PET-OMAD-S+D3(BJ) (machine-learned potential) run on GaAl2As2Sb in I-4m2 finished: elastic stiffness c44 = 43.50 GPa, Poisson's ratio (Voigt–Reuss–Hill average) = 0.284, HV (empirical estimate) = 4.870 GPa, polycrystalline P-wave velocity = 4.852 km/s, polycrystalline transverse sound velocity = 2.664 km/s, Debye temperature ΘD from the average sound velocity = 306.2 K
DFT-r2SCAN run on LaVBN in P4/nmm (remark: doubtful) finished: elastic stiffness c44 = 72.61 GPa, Poisson's ratio (Voigt–Reuss–Hill average) = 0.279, polycrystalline P-wave velocity = 6.248 km/s, polycrystalline transverse sound velocity = 3.462 km/s, Debye temperature ΘD from the average sound velocity = 472.8 K
PET-OMAD-S (machine-learned potential) run on rhombohedral In4P3As in R3m, rhombohedral finished: elastic stiffness c44 = 25.74 GPa, Poisson's ratio (Voigt–Reuss–Hill average) = 0.293, HV (empirical estimate) = 4.507 GPa, polycrystalline P-wave velocity = 4.523 km/s, polycrystalline transverse sound velocity = 2.446 km/s, Debye temperature ΘD from the average sound velocity = 274.0 K
MACE-MPA-0 (machine-learned potential) run on tetragonal Ga2BAs2Sb in I-4m2, tetragonal finished: elastic stiffness c44 = 35.10 GPa, Poisson's ratio (Voigt–Reuss–Hill average) = 0.324, HV (empirical estimate) = 3.883 GPa, polycrystalline P-wave velocity = 4.269 km/s, polycrystalline transverse sound velocity = 2.180 km/s, Debye temperature ΘD from the average sound velocity = 261.2 K
SevenNet-l3i5 (machine-learned potential) run on tetragonal LiCuI2 in P4/mmm, tetragonal finished: elastic stiffness c44 = 16.72 GPa
PET-OMAD-S (machine-learned potential) run on tetragonal Al2GaN3 in I4/mmm, tetragonal finished: elastic stiffness c44 = 249.5 GPa, Poisson's ratio (Voigt–Reuss–Hill average) = 0.208, polycrystalline P-wave velocity = 9.688 km/s, polycrystalline transverse sound velocity = 5.883 km/s, Debye temperature ΘD from the average sound velocity = 941.8 K
DFT-PBEsol run on cubic CdIn2 in Fm-3m, cubic finished: elastic stiffness c44 = 6.63 GPa, direction-averaged Drude plasma frequency = 7.875 eV, (ρλ)_avg over directions = 10.03 10⁻¹⁶ Ω m², Poisson's ratio (Voigt–Reuss–Hill average) = 0.431, polycrystalline P-wave velocity = 2.663 km/s, polycrystalline transverse sound velocity = 0.926 km/s
PET-OMAD-S (machine-learned potential) run on C40 niobium disilicide in P6_422, hexagonal finished: elastic stiffness c44 = 112.2 GPa, Poisson's ratio (Voigt–Reuss–Hill average) = 0.204, polycrystalline P-wave velocity = 7.466 km/s, polycrystalline transverse sound velocity = 4.554 km/s, Debye temperature ΘD from the average sound velocity = 615.4 K [experimental value: C44 145.3 GPa (single crystal, resonant ultrasound spectroscopy), Poisson's ratio 0.18 (single crystal, isotropic average of resonant ultrasound elastic constants), Debye temperature 688 K (single crystal, from elastic constants by resonant ultrasound spectroscopy)]
DFT-PBE run on rock-salt NaCl in Fm-3m finished: elastic stiffness c44 = 12.24 GPa, Poisson's ratio (Voigt–Reuss–Hill average) = 0.250, polycrystalline P-wave velocity = 4.509 km/s, polycrystalline transverse sound velocity = 2.605 km/s, Debye temperature ΘD from the average sound velocity = 301.8 K [experimental value: C44 12.8 GPa (cubic, single crystal, 298 K, adiabatic), Poisson's ratio 0.249 (NaCl type, polycrystal, Voigt average from single-crystal elastic constants), longitudinal speed of sound 4.6 km/s (halite), transverse speed of sound 2.628 km/s (halite), Debye temperature 308 K (mostly from low-temperature calorimetry)]
PET-OMAD-S (machine-learned potential) run on tetragonal AlBN2 in P-4m2, tetragonal finished: elastic stiffness c44 = 189.8 GPa, Poisson's ratio (Voigt–Reuss–Hill average) = 0.238, HV (empirical estimate) = 25.01 GPa, polycrystalline P-wave velocity = 11.93 km/s, polycrystalline transverse sound velocity = 6.992 km/s, Debye temperature ΘD from the average sound velocity = 1151 K
EAM (force field) run on AgCuTi in P3m1 finished: elastic stiffness c44 = 31.27 GPa, Poisson's ratio (Voigt–Reuss–Hill average) = 0.359, polycrystalline P-wave velocity = 4.535 km/s, polycrystalline transverse sound velocity = 2.126 km/s, Debye temperature ΘD from the average sound velocity = 282.4 K
PET-OMat-S (machine-learned potential) run on VAlSb in P3112 finished: elastic stiffness c44 = 81.32 GPa, maximum zone-centre vibrational frequency of the computational cell = 325.2 cm-1
SevenNet-0 (machine-learned potential) run on tetragonal ZrRuCoSi2 in I-4m2, tetragonal finished: elastic stiffness c44 = 46.42 GPa, Poisson's ratio (Voigt–Reuss–Hill average) = 0.374, polycrystalline P-wave velocity = 5.933 km/s, polycrystalline transverse sound velocity = 2.661 km/s, Debye temperature ΘD from the average sound velocity = 364.9 K
PET-OMAD-S (machine-learned potential) run on hexagonal YZn5 in P6/mmm, hexagonal finished: elastic stiffness c44 = 58.32 GPa, Poisson's ratio (Voigt–Reuss–Hill average) = 0.261, polycrystalline P-wave velocity = 4.675 km/s, polycrystalline transverse sound velocity = 2.658 km/s, Debye temperature ΘD from the average sound velocity = 347.4 K
SevenNet-l3i5 (machine-learned potential) run on tetragonal HfTa2C3 in I4/mmm, tetragonal finished: elastic stiffness c44 = 130.2 GPa, Poisson's ratio (Voigt–Reuss–Hill average) = 0.260, polycrystalline P-wave velocity = 6.072 km/s, polycrystalline transverse sound velocity = 3.457 km/s, Debye temperature ΘD from the average sound velocity = 504.4 K
PET-MAD-S 1.6 (machine-learned potential) run on hexagonal TaMo2CN2 in P-6m2, hexagonal finished: elastic stiffness c44 = 143.6 GPa, Poisson's ratio (Voigt–Reuss–Hill average) = 0.263, polycrystalline P-wave velocity = 6.774 km/s, polycrystalline transverse sound velocity = 3.840 km/s, Debye temperature ΘD from the average sound velocity = 581.0 K
PET-OMAD-S (machine-learned potential) run on rhombohedral InAlN2 in R3m, rhombohedral finished: elastic stiffness c44 = 57.91 GPa, Poisson's ratio (Voigt–Reuss–Hill average) = 0.303, HV (empirical estimate) = 10.85 GPa, polycrystalline P-wave velocity = 6.823 km/s, polycrystalline transverse sound velocity = 3.627 km/s, Debye temperature ΘD from the average sound velocity = 514.4 K
PET-MAD-S 1.6 (machine-learned potential) run on tetragonal YScInN3 in I4mm, tetragonal finished: elastic stiffness c44 = 122.3 GPa, Poisson's ratio (Voigt–Reuss–Hill average) = 0.237, polycrystalline P-wave velocity = 7.238 km/s, polycrystalline transverse sound velocity = 4.249 km/s, Debye temperature ΘD from the average sound velocity = 597.0 K
Stillinger-Weber (force field) run on 2H-zinc sulphide finished: elastic stiffness c44 = 20.44 GPa, Poisson's ratio (Voigt–Reuss–Hill average) = 0.372, polycrystalline P-wave velocity = 5.164 km/s, polycrystalline transverse sound velocity = 2.330 km/s, Debye temperature ΘD from the average sound velocity = 289.5 K [experimental value: C44 28.6 GPa, Poisson's ratio 0.31 (single crystal); ZnS (F-43m): transverse speed of sound 2.776 km/s (295 K, Voigt-Reuss-Hill average of measured elastic constants); ZnS (phase not stated): longitudinal speed of sound 5.47 km/s; ZnS (zincblende, F-43m): Debye temperature 300 K (300 K)]
PET-OMAD-S (machine-learned potential) run on defect chalcopyrite zinc aluminum selenide finished: elastic stiffness c44 = 37.37 GPa, Poisson's ratio (Voigt–Reuss–Hill average) = 0.234, polycrystalline P-wave velocity = 4.187 km/s, polycrystalline transverse sound velocity = 2.469 km/s, Debye temperature ΘD from the average sound velocity = 284.2 K
MACE-MPA-0 (machine-learned potential) run on rhombohedral ZnCSe3 in R-3c, rhombohedral finished: elastic stiffness c44 = 9.83 GPa, Poisson's ratio (Voigt–Reuss–Hill average) = 0.369, polycrystalline P-wave velocity = 3.339 km/s, polycrystalline transverse sound velocity = 1.521 km/s, Debye temperature ΘD from the average sound velocity = 183.2 K
DFT-PBEsol run on cubic Pb (metallic lead) in Fm-3m, cubic, at 1 GPa finished: elastic stiffness c44 = 21.59 GPa, Poisson's ratio (Voigt–Reuss–Hill average) = 0.382, polycrystalline P-wave velocity = 2.439 km/s, polycrystalline transverse sound velocity = 1.065 km/s, Debye temperature ΘD from the average sound velocity = 115.9 K [experimental value: Pb (Fm-3m) at ambient pressure: Poisson's ratio 0.44 (polycrystal, 295 K), longitudinal speed of sound 2.16 km/s (polycrystal, 295 K), transverse speed of sound 700 m/s (rolled); Pb (fcc, Fm-3m) at ambient pressure: C44 14.98 GPa (single crystal, 296 K), Debye temperature 88 K]
PET-OMAD-S (machine-learned potential) run on tetragonal YCo2Si2 in I4/mmm, tetragonal finished: elastic stiffness c44 = 112.9 GPa, Poisson's ratio (Voigt–Reuss–Hill average) = 0.227, polycrystalline P-wave velocity = 6.758 km/s, polycrystalline transverse sound velocity = 4.018 km/s, Debye temperature ΘD from the average sound velocity = 547.0 K
PET-OMAD-S (machine-learned potential) run on heazlewoodite (trinickel disulfide) finished: elastic stiffness c44 = 59.22 GPa, Poisson's ratio (Voigt–Reuss–Hill average) = 0.317, polycrystalline P-wave velocity = 5.982 km/s, polycrystalline transverse sound velocity = 3.098 km/s, Debye temperature ΘD from the average sound velocity = 441.0 K